Computed values

Compound; Space group; System; Functional; Average volume per atom [Å^3/atom]; lab value
Mn2In2O7; Fd-3m; -; DFT-r2SCAN; 10.4; -
ScHfCr4; F222; -; DFT-r2SCAN; 17.2; -
Ba7LuW8O32; I-4; -; B3LYP; 16.7; -
Ag2CdSiSeS3; Cm; -; DFT-HSE06; 23.3; -
TiV5Sn2; P-4m2; -; DFT-r2SCAN; 16.2; -
SrCaS2; R-3m; -; DFT-r2SCAN; 25.3; -
RbLiBr2; Immm; -; DFT-r2SCAN; 31.5; RbLiBr2 (Cmcm): volume 31.56 Å³/atom (diffraction)
MoO3; P63; -; DFT-r2SCAN; 12.2; MoO3 (Pnma): volume 12.69 Å³/atom (diffraction)
Ba3GeSe4; Pmn2_1; -; r2SCAN+rVV10; 34.2; -
bismuth sulfobromide; P2_1/m; -; HSE06+D3; 31.1; BiSBr (Pnma): volume 26.00 Å³/atom (diffraction)
Ag2AlBSe4; I-4; -; DFT-r2SCAN; 21.9; -
PtSnCO6; P2_1; -; r2SCAN+rVV10; 11.9; -
LiCd2GaSe3S; Cm; ordering with Cm symmetry, 67% of pairs unlike; DFT-r2SCAN; 25.3; -
CsNa(NO3)2; C2/c; -; DFT-r2SCAN; 16.0; -
Sc3Se3S; I4_132; -; DFT-r2SCAN; 22.0; -
BaSrPb2Br8; Pmmm; -; r2SCAN+rVV10; 33.9; -
titanium(III) sulfide; Cmc2_1; -; r2SCAN+rVV10; 17.4; -
fcc Ir; Fm-3m; -0.8% uniaxial strain along [110]; GFN1-xTB (tight binding); 15.2; unstrained Ir (Fm-3m): volume 14.15 Å³/atom (diffraction)
Ba2CuAu6Bi; C2/m; -; DFT-r2SCAN; 25.9; -
MoB2O6; P2; -; DFT-r2SCAN; 12.4; -
In5P4Sb; I-4m2; -1.5% uniaxial strain along [001]; PET-MAD-S 1.6 (machine-learned potential); 27.3; -
(Lu0.9Bi0.1)2Sn2O7; Fd-3m; random solid solution; DFT-r2SCAN; 12.5; -
barite (barium sulfate); -; -; DFT-r2SCAN; 14.5; volume 14.44 Å³/atom (293 K, diffraction)
hexagonal niobium diboride; -; -; DFT-r2SCAN; 9.2; -